## Cs2Zn3N2S (C2/c)
DFT (r2SCAN) results
calculated minimum vertical gap between the valence and conduction bands: 1.11 eV

## rhombohedral cesium platinum iodide (Cs3PtI) (R3c, no. 161)
hybrid DFT (HSE06) results
calculated minimum vertical gap between the valence and conduction bands: 1.74 eV

## orthorhombic LuSeCl (Pmmn, no. 59)
hybrid DFT (HSE06) results
calculated minimum vertical gap between the valence and conduction bands: 3.14 eV

## triclinic GeI4Br (P-1, no. 2)
r2SCAN+D4 results
calculated minimum vertical gap between the valence and conduction bands: 2.10 eV

## rhombohedral Ba2NF (R-3m, no. 166)
hybrid DFT (HSE06) results
calculated minimum vertical gap between the valence and conduction bands: 1.95 eV
mass density: 5.55 g/cm³

## LiZn2GaO4 (Pmn21)
hybrid DFT (HSE06) results
calculated minimum vertical gap between the valence and conduction bands: 3.71 eV
mass density: 4.95 g/cm³
signed distance to the hull of all other phases (positive above): 0 meV atom⁻¹

## orthorhombic Lu2O2IBr (Pmma, no. 51)
HSEsol results
calculated minimum vertical gap between the valence and conduction bands: 5.09 eV
calculated Eg (with SOC): 4.80 eV
mass density: 7.40 g/cm³
signed distance to the hull of all other phases (positive above): 2 meV atom⁻¹

## HgZnAs4 (F222)
hybrid DFT (HSE06) results
calculated minimum vertical gap between the valence and conduction bands: 0.89 eV

## monoclinic MoRbO2N (Cm, no. 8)
hybrid DFT (HSE06) results
calculated minimum vertical gap between the valence and conduction bands: 2.57 eV

## tetragonal BeP2O6 (I-42d, no. 122)
hybrid DFT (HSE06) results
calculated minimum vertical gap between the valence and conduction bands: 8.28 eV

## MgHgSe2 (I-42d)
hybrid DFT (HSE06) results
calculated minimum vertical gap between the valence and conduction bands: 1.69 eV

## rhombohedral potassium calcium copper fluoride (KCaCuF6) (R-3m, no. 166)
DFT (r2SCAN) results
calculated minimum vertical gap between the valence and conduction bands: 2.34 eV

## tetragonal cesium tin fluoride (Cs3SnF5) (I4cm, no. 108)
hybrid DFT (HSE06) results
calculated minimum vertical gap between the valence and conduction bands: 4.81 eV

## monoclinic chromium molybdenum oxide (CrMoO4) (Cm, no. 8)
r2SCAN+U results
calculated minimum vertical gap between the valence and conduction bands: 0.89 eV

## monoclinic CClOF3 (Cm, no. 8)
hybrid DFT (HSE06) results
calculated minimum vertical gap between the valence and conduction bands: 5.25 eV

## hexagonal BN (P-6m2, no. 187)
hybrid DFT (HSE06) results
calculated minimum vertical gap between the valence and conduction bands: 5.95 eV
measured: BN (hexagonal (h-BN), P63/mmc): smallest direct gap 6.45 eV (film, doped, 300 K, photocurrent excitation spectroscopy)

## hexagonal YKP2O6 (P63/mmc, no. 194)
DFT (r2SCAN) results
calculated minimum vertical gap between the valence and conduction bands: 5.42 eV

## tetragonal potassium silver tantalum sulfide (KAg2TaS4) (I-42m, no. 121)
hybrid DFT (HSE06) results
calculated minimum vertical gap between the valence and conduction bands: 1.79 eV

## monoclinic cesium nitride (CsN3) (C2/m, no. 12)
hybrid DFT (HSE06) results
calculated minimum vertical gap between the valence and conduction bands: 5.73 eV

## monoclinic ScGeO2N (C2/m, no. 12)
hybrid DFT (HSE06) results
calculated minimum vertical gap between the valence and conduction bands: 3.43 eV
mass density: 4.57 g/cm³

## rhombohedral YSbB2O6 (R-3, no. 148)
DFT-PBE results
calculated minimum vertical gap between the valence and conduction bands: 3.29 eV

## tetragonal sodium calcium antimonide (Na2CaSb2) (P4/mbm, no. 127)
hybrid DFT (HSE06) results
calculated minimum vertical gap between the valence and conduction bands: 0.24 eV

## rhombohedral MgGe3Te4 (R3m, no. 160)
hybrid DFT (HSE06) results
calculated minimum vertical gap between the valence and conduction bands: 0.95 eV

## half-Heusler ZnLiSb
hybrid DFT (HSE06) results
calculated minimum vertical gap between the valence and conduction bands: 1.52 eV
mass density: 5.22 g/cm³
signed distance to the hull of all other phases (positive above): 7 meV atom⁻¹
measured: ZnLiSb (GaGeLi type, P63mc): density 5.222 g/cm³